DFT results

- beta-cadmium diphosphide, Ni in an interstitial position (Ni_i): the study of a defect in HSE06 (with r2SCAN's lattice and size correction) depth of the defect donor level from the conduction band edge (HSE06 hybrid functional) 1.44 eV, HSE06 trap depth of the deepest defect level, relative to the nearest band edge 0.70 eV
- AgBaPdSn2 [P4/nmm]: DFT-r2SCAN Sn 5s PDOS per atom integrated over occupied states 1.6, barycentre of the filled part of the Sn 5s band referenced to the Fermi energy -7.21 eV, Sn 5p PDOS per atom integrated over occupied states 3.1, barycentre of the filled part of the Sn 5p band referenced to the Fermi energy -2.28 eV
- Cl6CsNaPt [P312]: r2SCAN+rVV10 energy above the convex hull 89 meV atom⁻¹, energy of cohesion 3.16 eV per atom, ρ_calc 3.23 g/cm3, formation energy per atom including spin-orbit coupling -1.404 eV per atom
- rock-salt ZrN [Fm-3m]: DFT-r2SCAN minimum over directions of the r2SCAN phonon-limited resistivity ρ at 300 K 14.45 μΩ-cm, r2SCAN electrical resistivity anisotropy ratio (max/min) 1.00, r2SCAN electron-phonon resistivity at 77 K in the Ziman approximation 1.39 μΩ-cm, r2SCAN phonon-limited TCR at 300 K 0.421 % per K, Drude momentum relaxation time at T = 300 K calculated with r²SCAN 4.3 fs, r2SCAN plasma frequency 8.90 eV [lab value: ZrN (Fm-3m): plasma energy 8.08 eV (film, Drude-Lorentz fit to a published dielectric function)]